DFT results

K2RuBr2F4 in C2/m, no. 12
functional: r²SCAN
volume: 22.2 Å³/atom

Rb2Ni2ZrSe4 in P-1, no. 2
functional: r²SCAN
volume: 24.2 Å³/atom

Y2Mg2O5 in P-1, no. 2, without spin polarization
functional: r2SCAN+U
volume: 12.5 Å³/atom

Pd3Pb2P in P4_132, no. 213
functional: r²SCAN
volume: 18.6 Å³/atom

Mn2B in I4/mcm
functional: MS1
volume: 8.5 Å³/atom
experiment: volume 9.29 Å³/atom (diffraction)

TaNiB2 in Pnma, no. 62
functional: r²SCAN
volume: 9.5 Å³/atom
experiment: volume 9.58 Å³/atom (diffraction)

Tl3MnV2F9 in P-3m1, no. 164
functional: r2SCAN+U
volume: 14.9 Å³/atom

YRuSn in Pnma, no. 62
functional: r²SCAN
volume: 21.1 Å³/atom

Bi2WO6 in Aea2
functional: r2SCAN+rVV10
volume: 13.6 Å³/atom
experiment: Bi2WO6 (Pca21): volume 13.53 Å³/atom (296 K, diffraction)

15R-barium manganese trioxide
functional: r2SCAN+U
volume: 13.2 Å³/atom
experiment: BaMnO3 (P63/mmc): volume 13.03 Å³/atom (diffraction)

Nb4InC2S in P-6m2, no. 187
functional: SevenNet-l3i5 (machine-learned potential)
volume: 15.0 Å³/atom

ordered Sn0.375Si0.125Ge0.5 in Amm2, no. 38, +0.5% (100) biaxial strain
functional: MACE-MPA-0 (machine-learned potential)
volume: 27.4 Å³/atom